Within r2SCAN, triclinic Au₂MoO₆Ru (P1̄, triclinic) is found to have a largest atomic moment of 1.10 μB, a magnetisation of 0.00 T and a size of the spin polarisation at Fermi level of 0.00 %.

hexagonal FeGa₂Hf₆ (P6̄2m, hexagonal) was studied in r2SCAN, where its largest atomic moment equals 1.31 μB, its magnetisation equals 0.00 T, its size of the spin polarisation at Fermi level equals 0.00 % and its lead of parallel spins over the best other order equals -14 meV per magnetic atom.

FeTa3O6F6 (P-1) was studied in r²SCAN+U+rVV10, where its largest atomic moment equals 4.12 μB, its magnetisation equals 0.00 T and its lead of parallel spins over the best other order equals -1 meV per magnetic atom.

Within r2SCAN, monoclinic CuTe₂Ti (P2₁/m, monoclinic) is found to have a largest atomic moment of 0.90 μB, a magnetisation of 0.13 T, a size of the spin polarisation at Fermi level of 89 % and a lead of parallel spins over the best other order of 6 meV per magnetic atom.

Within r²SCAN+rVV10, trigonal Bi₂FeTe₅Zn (P3̄m1, trigonal) is found to have a largest atomic moment of 3.37 μB and a magnetisation of 0.00 T.

Within r2SCAN, Ti4SnSb (I4mm) is found to have a largest atomic moment of 0.68 μB, a magnetisation of 0.00 T, a size of the spin polarisation at Fermi level of 0.00 % and a lead of parallel spins over the best other order of -5 meV per magnetic atom.

trigonal O₆PdSiTe (P312, trigonal) was studied in r2SCAN, where its largest atomic moment equals 1.38 μB, its magnetisation equals 0.00 T and its lead of parallel spins over the best other order equals -41 meV per magnetic atom.

Within r2SCAN, rhombohedral Co₂Fe₂Ge (R3̄m, rhombohedral) is found to have a largest atomic moment of 2.85 μB, a magnetisation of 1.73 T, a size of the spin polarisation at Fermi level of 25 % and a lead of parallel spins over the best other order of 134 meV per magnetic atom.

Within r2SCAN, Fe5Al3B2 (P4/mbm) is found to have a largest atomic moment of 1.86 μB, a magnetisation of 0.00 T and a size of the spin polarisation at Fermi level of 0.00 %.

Within r2SCAN, rhombohedral AlCu₃O₆ (R3, rhombohedral) (remark: the magnetic order is undecided) is found to have a largest atomic moment of 0.98 μB, a magnetisation of 0.25 T and a lead of parallel spins over the best other order of -61 meV per magnetic atom.

Within HSE06, monoclinic O₁₂Sc₇V (C2/c, monoclinic) (remark: the magnetic order is undecided) is found to have a largest atomic moment of 1.55 μB, a magnetisation of 0.00 T and a lead of parallel spins over the best other order of -1 meV per magnetic atom.

Within r2SCAN, triclinic Bi₄O₁₉Rh₆ (P1, triclinic) is found to have a largest atomic moment of 0.54 μB, a magnetisation of 0.00 T and a size of the spin polarisation at Fermi level of 0.00 %.

monoclinic FeO₆Sr₂Ta (P2₁/c, monoclinic) was studied in r²SCAN+U, where its largest atomic moment equals 4.03 μB, its magnetisation equals 0.00 T and its lead of parallel spins over the best other order equals -23 meV per magnetic atom.

monoclinic O₆Rh₃Sr (P2₁/m, monoclinic) was studied in r2SCAN (remark: the magnetic order is undecided), where its largest atomic moment equals 0.18 μB, its magnetisation equals 0.00 T, its size of the spin polarisation at Fermi level equals 0.00 % and its lead of parallel spins over the best other order equals 0.0 meV per magnetic atom.

orthorhombic CuHfO₅Sn (P2₁2₁2₁, orthorhombic) was studied in r²SCAN+rVV10, where its largest atomic moment equals 0.64 μB, its magnetisation equals 0.00 T and its lead of parallel spins over the best other order equals -28 meV per magnetic atom.

Within r²SCAN+rVV10, orthorhombic NbP₅Ti₃ (Pmmn, orthorhombic) (remark: the magnetic order is undecided) is found to have a largest atomic moment of 0.41 μB, a magnetisation of 0.10 T, a size of the spin polarisation at Fermi level of 20 % and a lead of parallel spins over the best other order of 0.0 meV per magnetic atom.

Within r2SCAN, MnCr2VTe6 (P-31m) is found to have a largest atomic moment of 4.04 μB, a magnetisation of 0.56 T, a size of the spin polarisation at Fermi level of 85 % and a lead of parallel spins over the best other order of 37 meV per magnetic atom.

Within HSE06, tetragonal Ce₂InO₂ (I4/mmm, tetragonal) (remark: the magnetic order is undecided) is found to have a largest atomic moment of 0.92 μB and a magnetisation of 0.00 T.

rhombohedral Al₄As₄MnSe (R3m, rhombohedral) was studied in HSE06, where its largest atomic moment equals 4.38 μB, its magnetisation equals 0.00 T and its lead of parallel spins over the best other order equals -50 meV per magnetic atom.

Within r2SCAN, MnFeAl2 (I4/mmm) is found to have a largest atomic moment of 3.24 μB, a magnetisation of 0.00 T, a size of the spin polarisation at Fermi level of 0.00 % and a lead of parallel spins over the best other order of -28 meV per magnetic atom. As measured, MnFeAl2 (alloy, Pm-3m) has a saturation moment per atom of 0.44 μB (2 K, SQUID).

rhombohedral BiKO₆Tc₂ (R3, rhombohedral) was studied in r2SCAN, where its largest atomic moment equals 1.54 μB, its magnetisation equals 0.00 T and its lead of parallel spins over the best other order equals -224 meV per magnetic atom.

Within r²SCAN+rVV10, monoclinic Cu₃P₂V (C2/m, monoclinic) (remark: the magnetic order is undecided) is found to have a largest atomic moment of 0.49 μB, a magnetisation of 0.01 T, a size of the spin polarisation at Fermi level of 1 % and a lead of parallel spins over the best other order of 0.0 meV per magnetic atom.

Within r2SCAN, YRuO4 (P21/c) is found to have a largest atomic moment of 1.37 μB, a magnetisation of 0.00 T and a lead of parallel spins over the best other order of -152 meV per magnetic atom.

rhombohedral Mn₂S₃V (R3̄c, rhombohedral) was studied in r²SCAN+rVV10, where its largest atomic moment equals 4.17 μB, its magnetisation equals 0.00 T and its lead of parallel spins over the best other order equals -234 meV per magnetic atom.